NpRb₂O₄ [I4/mmm] / r2SCAN+U / ΔE_hull: 0.0 meV/atom / density: 6.01 g/cm³
NiAs-type NbS, biaxially strained by -1.5% in the (101̄0) plane / HISS / lowest Γ-point phonon frequency excluding acoustic modes (imaginary reported as negative): 164.4 1/cm
KHS [P2₁/m], ε_biax = +2.4% in the (001) plane, all other strains zero / PBEsol (remark: without LO-TO splitting) / highest Γ-point phonon frequency: 2554 1/cm
Cs2H2SSe [P-1] / PBEsol / me*: 0.36 m_0
ZrPt [Pnma] / r2SCAN / calculated E_gap with SO coupling: 0.00 eV [experiment: ZrPt (A3): band gap = 0 eV (a metal, no gap)]
AgCuCa₃ [P2₁/m] / r2SCAN / B0: 32 GPa
Heusler GaNi₂Ti / r2SCAN+SOC / calculated electronic band gap: 0.0 eV
VTiS₄ [P3̄m1] / PBEsol+DMFT / largest persistent d-electron local moment in the paramagnet: 0.628 Bohr magnetons / instantaneous d-shell moment (maximum over sites): 1.873 Bohr magnetons / quasiparticle mass renormalization: 1.561
Y₁₀Si₁₇ [Imm2] / r2SCAN / yttrium 4d occupation number per atom: 2.3 / occupied Y 4d band center relative to the Fermi level: -2.61 eV / silicon 3p occupation number per atom: 2.9 / occupied Si 3p band center relative to the Fermi level: -3.70 eV
Pd3Au4Cu [C2/m], neutral Pd vacancy (next to 8 Au and 4 Pd), 32-atom cell, from the pure elements / MACE-MPA-0 (machine-learned potential) / energy of formation: 0.9 eV
BaSe₃ [P4̄2₁m] / G0W0@r2SCAN / calculated G₀W₀ quasiparticle band gap: 2.28 eV [experiment: band gap = 1.6 eV (powder, optical absorption edge)]
GdSBr [P4/nmm] / HSE06 / magnetic moment per atom: 2.3 μ_B/atom